Calculated properties

[r2SCAN] bismuth protactinium molybdenum oxide (Bi₂PaMoO₈) [No. 65]: formation enthalpy = -2.20 eV per atom
[r2SCAN] ordered Hf₀.₈Zr₀.₂C [No. 87]: formation enthalpy = -1.07 eV per atom
[r2SCAN] SnAs2 [Pnma]: formation enthalpy = -0.04 eV per atom
[r2SCAN+rVV10] nickel tin antimonide (Ni₆Sn₂Sb) [No. 107]: formation enthalpy = -0.09 eV per atom
[r2SCAN] ordered In₂Se₂.₅S₀.₅ [No. 119]: formation enthalpy = -0.69 eV per atom
[r2SCAN] intermetallic Sc₁₂Fe₆Al [No. 204]: formation enthalpy = -0.03 eV per atom
[r2SCAN] Zr4W2C3P3 [C2/c]: formation enthalpy = -0.91 eV per atom
[r2SCAN] thorium germanide (ThGe) [No. 194]: formation enthalpy = -0.85 eV per atom
[LAK] intermetallic TaTi₄W₅ [No. 123] (remark: doubtful: it includes the strain energy of another functional's geometry): formation enthalpy = 0.17 eV per atom
[r2SCAN+SOC] Pb2Sn3HgTe6 [Cm] (remark: doubtful: it includes the strain energy of another functional's geometry): formation enthalpy = -0.26 eV per atom
[r2SCAN] Ni₁₂SiAs₃ [No. 123]: formation enthalpy = -0.19 eV per atom
[optB88-vdW] PtCu3 [Pm-3m]: formation enthalpy = -0.14 eV per atom [experiment: formation enthalpy = -43.19 kJ/mol (powder, direct synthesis calorimetry)]
[HSE06] intermetallic Ta₃W₃Li₄ [No. 38]: formation enthalpy = 0.57 eV per atom
[r2SCAN+rVV10] rubidium lead plutonium telluride (Rb₂PbPuTe₄) [No. 10]: formation enthalpy = -1.08 eV per atom
[r2SCAN] CrₓMn₁₋ₓAs (x = 0.25) [No. 194], random solid solution: formation enthalpy = -0.43 eV per atom
[MACE-MPA-0 (machine-learned potential)] intermetallic CoNi₂Ag₃Al₆ [No. 6]: formation enthalpy = -0.29 eV per atom
[r2SCAN+rVV10] barium copper uranium sulfide (Ba₂CuUS₅) [No. 36]: formation enthalpy = -1.82 eV per atom
[r2SCAN+U+rVV10] cesium calcium vanadium bromide (Cs₂CaVBr₆) [No. 166]: formation enthalpy = -1.92 eV per atom
[r2SCAN+rVV10] LiPH₂Se₂ [No. 12]: formation enthalpy = -0.44 eV per atom
[r2SCAN] Mg₂SbS [No. 166]: formation enthalpy = -0.94 eV per atom
[r2SCAN] Ba2La3Si7 [Cmcm]: formation enthalpy = -0.61 eV per atom
[r2SCAN+rVV10] Cs2LiCuTeSe [P4/nmm]: formation enthalpy = -1.00 eV per atom
[SevenNet-l3i5 (machine-learned potential)] lead tungsten nitride (Pb₃W₂N₆) [No. 139]: formation enthalpy = 0.03 eV per atom
[r2SCAN] intermetallic TaNb₂W₂ [No. 63]: formation enthalpy = -0.05 eV per atom